Calculated properties

We ran DFT-r2SCAN on orthorhombic Mn₁₃Fe₃ (#38) (remark: metallic, and in good metals electrons carry most of the heat) and found that its Pugh ratio (K/G) is 1.50, its P-wave velocity VP is 5.01 km s⁻¹, its transverse speed of sound is 2.98 km s⁻¹, its average sound speed v_avg is 3.30 km s⁻¹, its Debye temperature is 409 K and its κ_min is 1.1 W/mK. When tetragonal Zr₂Ti₂In (#139) is calculated with DFT-r2SCAN (remark: metallic, and in good metals electrons carry most of the heat), the Pugh ratio (K/G) is 2.29, the P-wave velocity VP is 5.02 km s⁻¹, the transverse speed of sound is 2.64 km s⁻¹, the average sound speed v_avg is 2.95 km s⁻¹, the Debye temperature is 321 K and the κ_min is 0.76 W/mK. We ran DFT-r2SCAN on tetragonal TiIr₅Al₄ (#123) (remark: metallic, and in good metals electrons carry most of the heat) and found that its Pugh ratio (K/G) is 1.94, its P-wave velocity VP is 5.59 km s⁻¹, its transverse speed of sound is 3.09 km s⁻¹, its average sound speed v_avg is 3.45 km s⁻¹, its Debye temperature is 429 K and its κ_min is 1.1 W/mK. When Ni4In (I4/m) is calculated with DFT-r2SCAN (remark: metallic, and in good metals electrons carry most of the heat), the Pugh ratio (K/G) is 2.82, the P-wave velocity VP is 5.14 km s⁻¹, the transverse speed of sound is 2.53 km s⁻¹, the average sound speed v_avg is 2.84 km s⁻¹, the Debye temperature is 366 K and the κ_min is 1.1 W/mK. When tetragonal plutonium oxyfluoride (#129) is calculated with DFT-r2SCAN, the Pugh ratio (K/G) is 2.41, the P-wave velocity VP is 4.30 km s⁻¹, the transverse speed of sound is 2.22 km s⁻¹, the average sound speed v_avg is 2.49 km s⁻¹, the Debye temperature is 300 K and the κ_min is 0.80 W/mK. When tetragonal Ba₅Y₈Ni₄O₂₁ (#87) is calculated with r2SCAN+U, the Pugh ratio (K/G) is 1.95, the P-wave velocity VP is 6.06 km s⁻¹, the transverse speed of sound is 3.34 km s⁻¹, the average sound speed v_avg is 3.73 km s⁻¹, the Debye temperature is 459 K and the κ_min is 1.2 W/mK. When rhombohedral Zn₂MnF₆ (#146) is calculated with r2SCAN+U, the Pugh ratio (K/G) is 2.35, the P-wave velocity VP is 4.63 km s⁻¹, the transverse speed of sound is 2.41 km s⁻¹, the average sound speed v_avg is 2.70 km s⁻¹, the Debye temperature is 343 K and the κ_min is 0.96 W/mK. When B1 zinc oxide is calculated with DFT-r2SCAN, the Pugh ratio (K/G) is 2.59, the P-wave velocity VP is 6.49 km s⁻¹, the transverse speed of sound is 3.27 km s⁻¹, the average sound speed v_avg is 3.67 km s⁻¹, the Debye temperature is 512 K and the κ_min is 1.6 W/mK. As measured, ZnO (P63mc) has a longitudinal speed of sound of 6.35 km/s and a transverse speed of sound of 2.84 km/s (Voigt-Reuss-Hill average of measured elastic constants). As measured, ZnO (wurtzite, P63mc) has a Debye temperature of 416 K (extrapolated to 0 K). We ran DFT-r2SCAN on rock-salt sodium fluoride (#225) and found that its Pugh ratio (K/G) is 1.54, its P-wave velocity VP is 5.95 km s⁻¹, its transverse speed of sound is 3.51 km s⁻¹, its average sound speed v_avg is 3.89 km s⁻¹, its Debye temperature is 504 K and its κ_min is 1.4 W/mK. Experiment gives it a longitudinal speed of sound of 5.663 km/s (NaCl structure, polycrystal, derived from elastic constants and density, VRH average), a transverse speed of sound of 3.323 km/s (NaCl structure, polycrystal, derived from elastic constants and density, VRH average) and a Debye temperature of 491.5 K (from elastic constants, ultrasonic elastic constants at low temperature). We ran r2SCAN+U on monoclinic TiTa₂O₆ (#12) and found that its Pugh ratio (K/G) is 2.39, its P-wave velocity VP is 6.76 km s⁻¹, its transverse speed of sound is 3.50 km s⁻¹, its average sound speed v_avg is 3.92 km s⁻¹, its Debye temperature is 516 K and its κ_min is 1.5 W/mK. When K3DyAs2S8 (C2/c) is calculated with r2SCAN+rVV10, the Pugh ratio (K/G) is 1.81, the P-wave velocity VP is 3.35 km s⁻¹, the transverse speed of sound is 1.89 km s⁻¹, the average sound speed v_avg is 2.10 km s⁻¹, the Debye temperature is 209 K and the κ_min is 0.44 W/mK. When trigonal CaMg₂BiAs (#156) is calculated with r2SCAN+rVV10, the Pugh ratio (K/G) is 1.46, the P-wave velocity VP is 4.37 km s⁻¹, the transverse speed of sound is 2.61 km s⁻¹, the average sound speed v_avg is 2.89 km s⁻¹, the Debye temperature is 290 K and the κ_min is 0.60 W/mK. We ran DFT-r2SCAN on ScTi2Rh3 (P4/mmm) (remark: metallic, and in good metals electrons carry most of the heat) and found that its Pugh ratio (K/G) is 3.15, its P-wave velocity VP is 5.44 km s⁻¹, its transverse speed of sound is 2.57 km s⁻¹, its average sound speed v_avg is 2.89 km s⁻¹, its Debye temperature is 346 K and its κ_min is 0.95 W/mK. We ran r2SCAN+rVV10 on monoclinic C₆H₉NO₅S (#4) and found that its Pugh ratio (K/G) is 2.59, its P-wave velocity VP is 4.41 km s⁻¹, its transverse speed of sound is 2.23 km s⁻¹, its average sound speed v_avg is 2.50 km s⁻¹, its Debye temperature is 358 K and its κ_min is 1.1 W/mK. We ran DFT-r2SCAN on hexagonal HfRh₆As₄ (#187) (remark: metallic, and in good metals electrons carry most of the heat) and found that its Pugh ratio (K/G) is 3.84, its P-wave velocity VP is 4.96 km s⁻¹, its transverse speed of sound is 2.18 km s⁻¹, its average sound speed v_avg is 2.46 km s⁻¹, its Debye temperature is 295 K and its κ_min is 0.84 W/mK. We ran DFT-r2SCAN on tetragonal La₈AuGe₅ (#82) (remark: metallic, and in good metals electrons carry most of the heat) and found that its Pugh ratio (K/G) is 2.44, its P-wave velocity VP is 3.46 km s⁻¹, its transverse speed of sound is 1.78 km s⁻¹, its average sound speed v_avg is 2.00 km s⁻¹, its Debye temperature is 193 K and its κ_min is 0.41 W/mK. We ran DFT-r2SCAN on Sr2Ni2As2N (C2/m) (remark: metallic, and in good metals electrons carry most of the heat) and found that its Pugh ratio (K/G) is 1.95, its P-wave velocity VP is 4.52 km s⁻¹, its transverse speed of sound is 2.49 km s⁻¹, its average sound speed v_avg is 2.78 km s⁻¹, its Debye temperature is 311 K and its κ_min is 0.75 W/mK. When tetragonal Sr₂Mg₃AlSn₄ (#115) is calculated with DFT-r2SCAN (remark: metallic, and in good metals electrons carry most of the heat), the Pugh ratio (K/G) is 4.17, the P-wave velocity VP is 3.54 km s⁻¹, the transverse speed of sound is 1.51 km s⁻¹, the average sound speed v_avg is 1.71 km s⁻¹, the Debye temperature is 168 K and the κ_min is 0.40 W/mK. We ran DFT-r2SCAN on monoclinic AgTiTeO₆ (#15) and found that its Pugh ratio (K/G) is 2.22, its P-wave velocity VP is 5.18 km s⁻¹, its transverse speed of sound is 2.75 km s⁻¹, its average sound speed v_avg is 3.07 km s⁻¹, its Debye temperature is 395 K and its κ_min is 1.1 W/mK. When monoclinic SrMg₂Cu₂ (#12) is calculated with DFT-r2SCAN (remark: metallic, and in good metals electrons carry most of the heat), the Pugh ratio (K/G) is 1.91, the P-wave velocity VP is 4.25 km s⁻¹, the transverse speed of sound is 2.36 km s⁻¹, the average sound speed v_avg is 2.63 km s⁻¹, the Debye temperature is 275 K and the κ_min is 0.62 W/mK. We ran DFT-r2SCAN on monoclinic scandium tantalate (#15) and found that its Pugh ratio (K/G) is 2.49, its P-wave velocity VP is 6.03 km s⁻¹, its transverse speed of sound is 3.08 km s⁻¹, its average sound speed v_avg is 3.45 km s⁻¹, its Debye temperature is 462 K and its κ_min is 1.4 W/mK. We ran DFT-r2SCAN on Ca2AuIn3 (Pmm2) (remark: metallic, and in good metals electrons carry most of the heat) and found that its Pugh ratio (K/G) is 1.56, its P-wave velocity VP is 3.66 km s⁻¹, its transverse speed of sound is 2.15 km s⁻¹, its average sound speed v_avg is 2.38 km s⁻¹, its Debye temperature is 241 K and its κ_min is 0.51 W/mK. We ran r2SCAN+rVV10 on cubic La₆Sn₂NF (#225) (remark: metallic, and in good metals electrons carry most of the heat) and found that its Pugh ratio (K/G) is 1.96, its P-wave velocity VP is 4.06 km s⁻¹, its transverse speed of sound is 2.24 km s⁻¹, its average sound speed v_avg is 2.49 km s⁻¹, its Debye temperature is 250 K and its κ_min is 0.54 W/mK. When C26H16CuN4O4 (P-1) is calculated with r2SCAN+rVV10, the Pugh ratio (K/G) is 2.43, the P-wave velocity VP is 4.29 km s⁻¹, the transverse speed of sound is 2.21 km s⁻¹, the average sound speed v_avg is 2.47 km s⁻¹, the Debye temperature is 338 K and the κ_min is 1.0 W/mK.